Crystal  Symmetry  System  Method  Result  expt.
monoclinic CdBiO2Cl  P2_1/m, #11  nanosheet, layer count 2  PBE+D3(BJ)  energy of cleavage 0.84 J m-2  -
trigonal SnHgZnTe3  P3m1, #156  -  PBE+D3  direction-averaged hole mass mh (harmonic mean) 0.234 m₀  -
orthorhombic bismuth selenochloride  Pnma, #62  -  PBE  ρ_calc 5.59 g/cm^3; energy above the convex hull of competing phases 19 meV per atom; cohesive energy per atom 2.87 eV per atom  -
CdCl2  R-3m  -  SCAN  calculated energy band gap 4.04 eV  band gap 6.4 eV (single crystal, near-normal-incidence reflectance)
zinc-blende boron phosphide  -  -  PBE+D4  volume per atom 11.4 A^3/atom  volume 11.68 Å³/atom (diffraction)
trigonal MgZnSe2  P3m1, #156  ε_biax = +1.6% in the (0001) plane, all other strains zero  vdW-DF-cx  strain-induced change in total energy 4.978 meV per atom; average in-plane stress (tensile positive) 1.804 GPa  -
hexagonal hafnium nitride  P6_3/mmc, #194  using the NbN cell parameters  r²SCAN  lowest q = 0 optical phonon frequency ν_opt (minus sign if imaginary) 141.0 cm-1; phonon resistivity ρph perpendicular to c at T = 300 K 20.25 uOhm cm; c-axis ρe-ph at 300 K 8.245 uOhm cm; total EPC strength λ 0.456; electronic mean free path ℓ at 300 K 7.949 nm  unstrained HfN (Fm-3m): resistivity 33 μΩ cm (295 K, handbook value); unstrained HfN (NaCl type, Fm-3m): resistivity 32 μΩ cm
trigonal magnesium germanium nitride  P3m1, #156  -  HSEsol  calculated smallest valence-to-conduction band gap at the same k-point 1.430 eV  MgGeN2 (Pna21): band gap 4.28 eV (film, optical transmittance)
L11 PtAg  R-3m  -  r²SCAN  average DOS within approximately ±0.2 eV of the Fermi level 0.385 states/eV per atom; average Fermi velocity 8.858 10⁵ m/s  -
cubic Na2PtI6  Fm-3m, #225  -  r²SCAN with spin-orbit coupling  valley splitting energy at the top of the valence band with the r2SCAN meta-GGA 0.000 meV  -
hexagonal CsLuS2  P6_3/mmc, #194  -  PBE  ρ_calc 5.48 g/cm^3; energy above the convex hull of competing phases -107 meV per atom; cohesive energy per atom 4.55 eV per atom  -
orthorhombic LiSrSb  Pnma, #62  -  HSE06+D3  formation energy from the elements -1.17 eV per atom  -
orthorhombic Ta3VRu2  Cmmm, #65  -  r²SCAN+rVV10  volume per atom 15.4 A^3/atom  -
Ge5STe4  I4/mmm  -  HSE06  calculated smallest valence-to-conduction band gap at the same k-point 0.286 eV  -
hexagonal CaNi3Cu2  P6/mmm, #191  -  r²SCAN  formation energy from the elements -0.09 eV per atom  -
monoclinic thallium(III) chloride  C2/m, #12  -  rev-vdW-DF2  ρ_calc 4.56 g/cm^3; energy above the convex hull of competing phases -52 meV per atom  density 4.7 g/cm³ (298 K)
1T'-molybdenum ditelluride  -  nanosheet, 1 monolayer  rev-vdW-DF2  energy of cleavage 0.35 J m-2  -
cubic MgPd4Al3  Im-3m, #229  -  r²SCAN  planar-surface αs 24 %; negative of the ratio of the real to the imaginary part of the permittivity at 633 nm 3.62; reflectance (633 nm) 85 %; daylight transmittance at a film thickness of 10 nm 67 %  -
orthorhombic arsenic trioxide  P2_12_12, #18  -  r²SCAN+D4  ρ_calc 3.44 g/cm^3; energy above the convex hull of competing phases 46 meV per atom  As2O3 (arsenolite, Fd-3m): density 3.865 g/cm³ (X-ray density)
monoclinic NaH2F3  P2_1/m, #11  -  PBE  magnetic moment per atom 0.00 Bohr magnetons per atom  -
α-AlF3  R-3c  -  PBEsol  C33 169.2 GPa; C44 74.05 GPa; longitudinal wave speed cL in a polycrystal 6.263 km/s; polycrystalline transverse sound velocity 4.450 km/s; elastic-constant Debye temperature TD 644.6 K  -
orthorhombic K2NaAuO2  Ibam, #72  -  the Bethe-Salpeter equation (on r²SCAN's bands)  BSE binding energy of the lowest singlet exciton 0.730 eV; energy offset ΔE of the lowest optically bright exciton from the lowest singlet state 169 meV; energy of the first non-dark singlet exciton relative to the lowest singlet 169 meV; total oscillator strength density of the lowest-lying bright exciton 0.14 per nm³; oscillator strength f of the lowest-energy bright exciton, maximized over light polarization 0.4 per nm³; E(S1) − E(T1) 326.0 meV  -
GdBiSb4  P21/m  -  r²SCAN  site magnetic moment (max.) 7.12 μ_B; μ_0M_s 0.00 T; spin polarization ratio at the Fermi energy (absolute value) 0.0 %; energy by which FM order is favored over the best competing order -12 meV per magnetic atom  -
trigonal YNi2O6  P-31m, #162  -  r²SCAN  magnetic moment per atom 0.11 Bohr magnetons per atom  -
hexagonal TaNbSe4  P-6m2, #187  -  r²SCAN+rVV10  ρ_calc 7.32 g/cm^3; energy above the convex hull of competing phases 0 meV per atom; cohesive energy per atom 5.29 eV per atom; density of states at the Fermi level 0.37 per eV per atom  -
tetragonal LaAgSb2  P4/nmm, #129  -  PBEsol  bulk modulus 71 GPa  bulk modulus 67.5 GPa (tetragonal ZrCuSiAs-type, powder, 300 K, synchrotron XRD under pressure)
rhombohedral Mg2TiHfO6  R3, #146  using the Mg2TiGeO6 cell parameters  PBEsol  lowest q = 0 optical phonon frequency ν_opt (minus sign if imaginary) 177.5 cm-1; average high-frequency dielectric constant 4.366; orientationally averaged refractive index in the long-wavelength limit 2.090; refractive index difference ne − no -0.197  -
fluorite-type lead fluoride  -  20 GPa  PET-OMAD-S (machine-learned potential)  longitudinal wave speed cL in a polycrystal 4.475 km/s; polycrystalline transverse sound velocity 1.356 km/s; elastic-constant Debye temperature TD 189.4 K  PbF2 (cubic, Fm-3m) at ambient pressure: Debye temperature 225 K (single crystal); PbF2 (fluorite, Fm-3m) at ambient pressure: longitudinal speed of sound 3.431 km/s (300 K, Hill average of single-crystal elastic constants, ultrasonic pulse), transverse speed of sound 1.717 km/s (300 K, Hill average of single-crystal elastic constants, ultrasonic pulse)
β-copper(I) chloride  -  -  PBEsol  lowest q = 0 optical phonon frequency ν_opt (minus sign if imaginary) 39.91 cm-1  -
monoclinic Cr(NH2)2  C2/c, #15  -  r²SCAN+rVV10  ρ_calc 2.41 g/cm^3; energy above the convex hull of competing phases 110 meV per atom; cohesive energy per atom 3.61 eV per atom  -
defect chalcopyrite zinc aluminum telluride  -  -  LDA  volume per atom 28.8 A^3/atom  -
monoclinic Na5LuW4O16  C2/m, #12  -  r²SCAN  magnetic moment per atom 0.00 Bohr magnetons per atom  -